Within r²SCAN, ScRuAs (Ima2) is found to have a plasma energy ħω_p of 2.71 eV, a root-mean-square Fermi velocity of 3.65 ×10⁵ m/s, a resistivity–mean free path product (ρλ) of 26.8 ×10⁻¹⁶ Ω m², a lowest plasma frequency ωp of 0.97 eV, a highest plasma frequency ωp in any direction of 4.41 eV and a ρλ along the most favorable axis of 10.8 ×10⁻¹⁶ Ω m².

Within r²SCAN, monoclinic Sn₄Ag₂La₃ (C2/m, No. 12) is found to have a formation energy of -0.71 eV per atom.

The S_F defect in monoclinic Mg₃Ba₂F₁₀ (C2/m, No. 12) (site 4i at 0.37 0 0.26, in the growth that favours it most) was studied in r²SCAN with HSE06 band edges (remark: further charges may be stable), where its charge-state +3 formation energy (EF at the VB maximum) equals -4.64 eV, its charge-state +2 formation energy (EF at the VB maximum) equals -2.61 eV, its charge-state 0 formation energy (EF at the VB maximum) equals 3.15 eV and its charge-state -1 formation energy (EF at the VB maximum) equals 7.79 eV.

Ce2Te4O11Cl2 (P-1) was studied in r²SCAN, where its atomic volume equals 19.1 Å³ per atom. In the lab, it shows a volume of 18.24 Å³/atom (100 K, diffraction).

MgRuP (P-62m) was studied in r²SCAN, where its abs. cross section per particle volume (small sphere in water, 400–700 nm) equals 15 μm²/μm³ and its abs. cross section per particle volume (small sphere in water, 700–1350 nm) equals 5.6 μm²/μm³.

monoclinic SrSbAs (P2₁/m, No. 11) was studied in r²SCAN+rVV10, where its minimum antimony–arsenic bond distance d_min equals 2.56 Å and its minimum strontium–arsenic bond distance d_min equals 3.09 Å.

Within r²SCAN, B2NP (P-4m2) is found to have a lowest optical phonon frequency at Γ (imaginary shown as negative) of 427.5 cm⁻¹, an orientation-averaged phonon thermal conductivity at 300 K of 93.35 W/m-K, a κL (⊥ c, 300 K) of 94.35 W/m-K, a lattice thermal conductivity κL along c at 300 K of 91.36 W/m-K and an isotropic average of the lattice thermal conductivity tensor at 300 K in the absence of isotopic disorder of 99.00 W/m-K.

Within r²SCAN+rVV10 with HSE06 band edges, orthorhombic Cu₂GeTe₃(101) deposited on InSe(0001) [P6̄m2] (remark: this method failed a lab check: a barrier's change between two metals on one substrate) is found to have an electron injection barrier of -0.299 eV and a hole injection barrier of 1.40 eV.

Negative charge carriers (e⁻) in cubic ReTeS (F4̄3m, No. 216) was studied in HSE06+SOC, where its absolute Seebeck coefficient S(T = 300 K) at doping level N = 1e+18 cm⁻³ equals -485 μV K⁻¹, its absolute Seebeck coefficient S(T = 300 K) at doping level N = 1e+19 cm⁻³ equals -289 μV K⁻¹, its absolute Seebeck coefficient S(T = 300 K) at doping level N = 1e+20 cm⁻³ equals -118 μV K⁻¹ and its absolute Seebeck coefficient S(T = 300 K) at doping level N = 1e+21 cm⁻³ equals -49 μV K⁻¹.

Within r²SCAN+D3(BJ)-ATM, hexagonal MgBaOS (P6₃mc, No. 186) is found to have a calculated minimum direct energy gap of 4.280 eV.

Within r²SCAN, orthorhombic PtFe (Imma, No. 74) is found to have an atomic volume of 13.9 Å³ per atom. Experiment gives PtFe (P4/mmm) a volume of 13.70 Å³/atom (diffraction).

cubic Au₃Lu₃Sb₄ (I4̄3d, No. 220) (temperature: 600, bands: hse06, carriers: holes, doping: 19) was studied in r²SCAN's bands fitted to HSE06's (with spin-orbit coupling), where its input bandgap (HSE06+SOC) equals 0.90 eV.